First-principles data

tetragonal H4 Pt1 Sr2 (I4/mmm) | r²SCAN | average volume per atom: 14.7 Å3/atom
tetragonal Cr1 Lu2 O6 (I4̄2m), +1.5% shear strain between [110] and [001] | DSH | calculated band gap E_g: 4.83 eV
monoclinic S1 Te3 Ti2 (Pm), freestanding sheet, 1 layer | rVV10 | cleaving energy: 0.41 J/m²
orthorhombic As2 Hg1 Sn1 (Pmn2₁) | r²SCAN (remark: doubtful) | D(E) averaged from about 0.4 eV below to about 0.4 eV above E_F: 0.108 states/eV per atom
a-Ta₂₂Hf₅.₇La₂.₄O₆₉.₉ | r2SCAN+rVV10 (remark: a learned potential made the glass; this method failed its lab check; its conductivities tend to be low) | harmonic (Allen-Feldman) thermal conductivity at 600 K: 0.782 W/m-K
monoclinic Cd1 Ce2 Cu2 (C2/m) | r²SCAN | density of electronic states at ε_F: 0.93 per eV per atom
trigonal Ba2 Sn1 Te3 (P3̄m1) | r2SCAN+rVV10 | net magnetic moment μ: 0.00 Bohr magnetons per atom
NdTa7O19 (P-6c2) | r²SCAN | static dielectric constant κ: 38.2
rhombohedral Bi1 In1 Sn2 (R3m) | r2SCAN+rVV10 | imaginary part of the interband dielectric function at 3 eV: 10 | imaginary part of the interband dielectric function at 5 eV: 3.2
orthorhombic C1 Te2 Y3 (Immm) | r2SCAN+rVV10 | calculated E_gap with SO coupling: 0.00 eV
monoclinic Fe1 Rb3 S3 (P2₁/c), at 300 K | r2SCAN+rVV10 | κ_L: 0.40 W/m-K | isotope-pure lattice thermal conductivity (LTC): 0.40 W/m-K | phonon thermal conductivity for a grain size of 100 nm: 0.37 W/m-K | phonon thermal diffusivity D_ph: 0.30 mm²/s | constant-volume volumetric heat capacity ρc_v: 1.32 MJ/(m³ K) | heat-capacity-weighted anharmonic linewidth-to-frequency ratio in percent: 6.7
tetragonal Al4 C1 Ni12 (P4/mmm) | r²SCAN (remark: metallic, and in good metals electrons carry most of the heat) | K/μ: 2.19 | v_l: 6.62 km s⁻¹ | transverse acoustic velocity: 3.52 km s⁻¹ | Debye velocity: 3.94 km s⁻¹ | Debye temperature: 530 K | minimal lattice thermal conductivity (k_min): 1.6 W/m-K
rhombohedral C2 Mo1 Ti1 (R3̄m) | r²SCAN | ħω_p (intraband, unscreened): 5.09 eV | minimum unscreened plasma energy over polarizations: 4.26 eV | lowest plasmon energy: 13.33 eV | solar absorptance α_s (opaque): 43 % | light transmittance τ_v of a 10 nm layer: 32 % | spectral width of the hyperbolic regime: 0.00 eV
orthorhombic Al1 Ca1 Mg2 (Cmcm) | r²SCAN | average volume per atom: 25.2 Å3/atom
tetragonal Ag4 Ba2 Mg1 Sn3 (P4̄m2) | r²SCAN | stiffness coefficient c11: 92.2 GPa | stiffness coefficient c12: 18.6 GPa | stiffness coefficient c13: 42.3 GPa | stiffness coefficient c33: 73.0 GPa | stiffness coefficient c44: 21.9 GPa | stiffness coefficient c66: 16.3 GPa
3C-carborundum, N_C-O_C complex | r²SCAN | triple donor level (3+/2+) above E_v: 1.06 eV | double donor level (2+/+) above E_v: 1.44 eV
La2Ir3AuAs4 (P-4m2) | r²SCAN | net magnetic moment μ: 0.02 Bohr magnetons per atom
R-3c Al2O3(01-12) on P42/mnm TiO2(100) | r2SCAN+rVV10 | work of separation: 1.61 J/m² | shortest interatomic distance across the interface: 1.82 Å | interfacial dipole: -0.79 eV
rhombohedral Mo2 Te6 Ti1 (R3̄) | HSE (remark: doubtful: it includes the strain energy of another functional's geometry) | formation energy from the elements: -0.33 eV atom⁻¹
Y5BS4 (I4/m) | r²SCAN | R(450 nm): 22 % | R(550 nm): 25 % | R(633 nm): 39 % | R(650 nm): 39 %
rhombohedral Al2 Pt1 Sr1 (R3̄m) | PET-OMat-S (machine-learned potential) | lowest q = 0 optical phonon frequency ν_opt (minus sign if imaginary): 58.92 cm-1
LaRhPtAl5 (Imm2) | r²SCAN | ħω_p (intraband, unscreened): 4.81 eV | minimum unscreened plasma energy over polarizations: 3.99 eV | lowest plasmon energy: 15.01 eV | −ε_1/ε_2 at 633 nm: 0.07 | solar absorptance α_s (opaque): 40 % | light transmittance τ_v of a 10 nm layer: 25 %
monoclinic Ag2 Ga2 S1 Se3 (C2), N_Se, site 4c at 0.24 0.24 0.27 | r2SCAN with HSE06 band edges | acceptor level (0/-) above E_v: 0.03 eV | acceptor level (0/-) below E_c: 1.62 eV
ferroelectric lithium metaniobate, Cr_Li | r2SCAN with HSE06 band edges (remark: further charges may be stable) | PL band width W(300 K) for electron capture by the +3 state: 0.68 eV
Nb₂AlC MAX phase (P6₃/mmc) | LDA | bulk modulus B: 192 GPa; vs experimental value: bulk modulus = 208 GPa (powder, synchrotron X-ray diffraction in diamond-anvil cell)
orthorhombic Au2 O10 Se3 (Cmc2₁) | r2SCAN+rVV10 and r2SCAN | stiffness coefficient c11: 72.3 GPa | stiffness coefficient c12: -2.8 GPa | stiffness coefficient c13: 22.9 GPa | stiffness coefficient c22: 257 GPa | stiffness coefficient c23: 21.0 GPa | stiffness coefficient c33: 44.8 GPa
C54 titanium disilicide (Fddd) | r²SCAN | stiffness coefficient c44: 78.9 GPa | stiffness coefficient c55: 112 GPa | stiffness coefficient c66: 122 GPa
vanadium (100) [Im3̄m] on a niobium arsenide (001) [I4₁md] substrate | r2SCAN+rVV10 | shortest interatomic distance across the interface: 2.47 Å
trigonal Bi1 Cd1 Na1 Sn1 Sr2 (P3m1) | r2SCAN+rVV10 | average volume per atom: 30.6 Å3/atom
orthorhombic Co1 Fe5(130) surface (Cmmm), top layer half a layer of Fe, then Fe₂Co | r²SCAN | electron work function: 3.88 eV
cubic Be26 La1 U1 (F432) | r²SCAN | 5f-projected electron count per U site in the occupied bands: 2.8 | E_F-referenced center of mass of the occupied U 5f partial DOS: -0.49 eV
orthorhombic As2 Ba1 Mg1 Sr1(100) surface (Cmc2₁), 6.8 Å film | HLE16 | calculated band gap E_g: 0.98 eV